* C10H12N2O4S [P-1, no. 2]: r²SCAN+rVV10 C45 2.0 GPa, C46 -1.4 GPa, C56 -1.3 GPa
* MnPd2 [Pnma, no. 62], at 300 K: r2SCAN (remark: metallic, and in good metals electrons carry most of the heat; the lattice part leaves out scattering by electrons, so may be too high) κL,a 4.5 W m⁻¹ K⁻¹, b-direction phonon thermal conductivity kph 4.2 W m⁻¹ K⁻¹, lattice thermal conductivity along [001] 4.0 W m⁻¹ K⁻¹
* ScIn3S6 [R3]: r2SCAN (remark: signs depend on the cell's orientation) r11^el -0.15 pm/V, r13^el 0.04 pm/V, r51^el 0.04 pm/V, r33^el 0.23 pm/V, r22^el -0.48 pm/V, r41^el 0.00 pm/V
* KTaO3 [Pm-3m], +2.4% uniaxial strain along [001], other dimensions held: r2SCAN frequency of the lowest Γ-point optical mode (negative values denote imaginary frequencies) -214.5 1/cm, average ε∞ 4.955, direction-averaged n(0) 2.226, refractive index difference ne − no 0.016; vs experimental value: unstrained KTaO3 (Pm-3m): electronic permittivity 4.592, refractive index 2.152 (single crystal, refractive index at 1539 nm)
* CaGa2Sb2O7 [R32, no. 155]: HSE06+BSE exciton binding energy (lowest direct state) 0.736 eV, energy of the first bright exciton 3.660 eV, n_BSE(589 nm) 2.128
* Cs6Po2Se [Immm, no. 71]: r²SCAN+rVV10 effective mass of electrons 0.32 mₑ
* Sr2Ag5Ga5 [Pmmm, no. 47]: r2SCAN Bader volume averaged over Sr sites 19.1 Å^3, Bader volume averaged over Ag sites 20.9 Å^3, Bader volume averaged over Ga sites 20.1 Å^3
* ZrPdZnAl [F-43m, no. 216]: r2SCAN reflectivity for light of wavelength 450 nm 45 %, reflectivity for light of wavelength 550 nm 42 %, reflectivity for light of wavelength 633 nm 51 %, reflectivity for light of wavelength 650 nm 54 %
* SnGe3Se2Te2 [R3m], -2.25% uniaxial strain along [1-100], other dimensions held: HSE06 calculated energy gap 0.4 eV
* K3In4Bi4 [Immm, no. 71]: r2SCAN minimum over directions of the r2SCAN phonon-limited resistivity ρ at 300 K 67.37 μΩ-cm
* SrTe2 [I4/mcm, no. 140], at 300 K: r²SCAN+rVV10 lattice thermal conductivity 2.0 W m⁻¹ K⁻¹, κL (isotopically pure) 2.0 W m⁻¹ K⁻¹, lattice thermal conductivity at a grain size of 100 nm 1.5 W m⁻¹ K⁻¹, phonon thermal diffusivity 1.7 mm²/s, CV 1.18 MJ/(m³ K), heat-capacity-weighted anharmonic phonon linewidth as a percentage of frequency 2.3
* Tl2UCl6 [C2/m]: r²SCAN+U net magnetic moment μ 0.2 μB/atom
* rhombohedral NiF3 [R-3c, no. 167]: HISS (remark: doubtful: the run may have ended in a false, metastable or unconverged electronic or spin state) max. Γ phonon freq. (computed cell) 706.6 1/cm
* BaPt2Sb2 [P21/m, no. 11]: r2SCAN Bader volume averaged over Ba sites 25.2 Å^3, Bader volume averaged over Pt sites 25.1 Å^3, Bader volume averaged over Sb sites 23.2 Å^3
* LaAuSb2 [P4/nmm, no. 129]: vdW-DF2 atomic volume 30 Å³/atom; vs experimental value: volume 25.66 Å³/atom (diffraction)
* ordered Mg0.8Zn0.2Se [I-4m2, no. 119]: PET-OMat-S (machine-learned potential) G_VRH 17.05 GPa, modulus of elasticity (Hill average) 45.54 GPa, elastic modulus C11 74.35 GPa, elastic modulus C12 24.29 GPa, elastic modulus C13 39.04 GPa, elastic modulus C33 61.71 GPa